amorphous Hf59Al36Zr5 oxide by r²SCAN+rVV10 (remark: a learned potential made the glass) → density 7.46 g/cm3
Hf2ZrCo4Si4 (Immm) by r2SCAN → average partial charge on hafnium by Bader partitioning 1.66 e, average partial charge on zirconium by Bader partitioning 1.55 e, average partial charge on cobalt by Bader partitioning -0.59 e, average partial charge on silicon by Bader partitioning -0.62 e
FrAuSiS₃ (C2/m) by r²SCAN+rVV10 shifted to the HSE06 gap → direct-transition absorption onset at α = 1 × 10⁴ cm⁻¹ 3.67 eV, calculated E_onset − Eg 0.74 eV, direct-transition absorption onset at α = 10 × 10⁴ cm⁻¹ 4.13 eV, direct absorption coefficient at 589 nm 0.00 per μm, photovoltaic efficiency limit of a 0.5 μm film from direct optical transitions 0.8 %
V₆AuAs (Pm3̄) by r2SCAN → free-carrier plasma frequency 1.36 eV, Fermi velocity vF (rms) 1.50 ×10⁵ m/s, bulk resistivity × electron mean free path 42.0 ×10⁻¹⁶ Ω m²
orthorhombic Na₂PtO₂ (001)/cubic CrN (100) interface by r²SCAN+rVV10 → work of separation 1.01 J m-2, shortest distance across the interface 2.14 angstrom, interface dipole potential step ΔV -2.18 eV
CaCu₂SiS₄ (I4̄2m) by r²SCAN+D4 → min. optical phonon freq. at Γ (imag. as negative) 66.13 cm⁻¹, average electronic part of the relative permittivity 6.206, n_avg (long-wavelength limit, mean over directions) 2.491, refractive index difference ne − no -0.111
BaHfS₃ (Pnma), (100) slab, 2 S termination above Ba by r2SCAN → S surface-atom displacement along the outward normal, referenced to the slab center -0.14 angstrom
rock-salt ErAs (100)/cubic InAs (100) interface by r²SCAN+rVV10 (remark: this method failed a lab check: work of separation) → work of separation 0.69 J m-2
Y₂MgSi₂ (P4/mbm), (100) slab, half a layer of Mg termination above Si by r2SCAN → Mg surface-atom displacement along the outward normal, referenced to the slab center -0.09 angstrom
LiBa2AlSi2 (Ibam) by r2SCAN → solar absorptivity of the opaque material 57 %, light transmittance τv of a 10 nm layer 25 %, bandwidth of hyperbolic dispersion 0.00 eV, mean imaginary part of the interband dielectric function from 800 to 2500 nm 7.2
Sc₆CuSe₂ (P6̄2m) by r2SCAN → imaginary dielectric function ε2 (interband only) at 0.5 eV 45, imaginary dielectric function ε2 (interband only) at 0.75 eV 31, imaginary dielectric function ε2 (interband only) at 1 eV 19, imaginary dielectric function ε2 (interband only) at 1.25 eV 27, imaginary dielectric function ε2 (interband only) at 1.5 eV 20, imaginary dielectric function ε2 (interband only) at 2 eV 16
A-site-ordered perovskite BiCu₃Mn₄O₁₂ by HSE06 → calculated bandgap Eg for a single spin orientation 3.34 eV
RbYP2O7 (P21/c) by r2SCAN → volume per atom 16.2 Å3/atom; vs experimental value: volume = 15.96 Å³/atom (293 K, diffraction)
La8Y6Mg (R-3) by r2SCAN → calculated band gap 0.00 eV
NiTe₂O₅ (Pnma) by r²SCAN+U → me* 1.80 m₀
SiSn (P63mc), +2% biaxial strain in the (0001) plane by GFN1-xTB (tight binding) → volume per atom 28.2 Å3/atom